crystal; symmetry; case; method; result; measured
B2PSb; R3m; -; PBE0@PBE; theoretical bandgap energy 1.56 eV; -
SnCa2S4; No. 40; -; r2SCAN+rVV10; "mass density 3.21 g/cm^3; energy relative to competing phases 79 meV/atom; crystal binding energy relative to isolated atoms 4.45 eV atom⁻¹"; SnCa2S4 (orthorhombic, Pnma): density = 2.9256 g/cm³ (calculated from X-ray cell)
trirutile VTa2O6; -; -; DFT-PBE; "mass density 8.03 g/cm^3; crystal binding energy relative to isolated atoms 7.12 eV atom⁻¹"; -
rhombohedral aluminium carbide; No. 166; -2.4% equibiaxial strain in (0001); DFT-PBEsol; lattice strain Δd/d0 of the (0001) planes 0.731 %; -
antifluorite lithium selenide; -; under uniaxial strain of +1.6% in the [001] direction; PET-OMAD-S (machine-learned potential); mean atomic volume 17.7 Å³ per atom; unstrained Li2Se (Fm-3m): volume = 18.05 Å³/atom (diffraction)
BeZnSe2; R3m; +1% biaxial strain in the (0001) plane; HSE06@PBE; theoretical minimum vertical band gap 3.374 eV; -
rocksalt scandium antimonide; -; -; DFT-PBEsol; "DOS within ~0.4 eV of EF 0.201 states/eV per atom; polycrystalline shear modulus in the Voigt-Reuss-Hill approximation 36.82 GPa; VRH-averaged elastic modulus E 94.50 GPa; elastic constant C11 168.4 GPa; elastic constant C12 24.79 GPa; elastic constant C44 22.73 GPa"; -
sodium ferrate; No. 227; -; r2SCAN+U; "maximum atomic magnetic moment μ_max 1.37 μ_B; μ0M 0.00 T; E(lowest non-FM order) − E(FM) -31 meV per magnetic atom"; -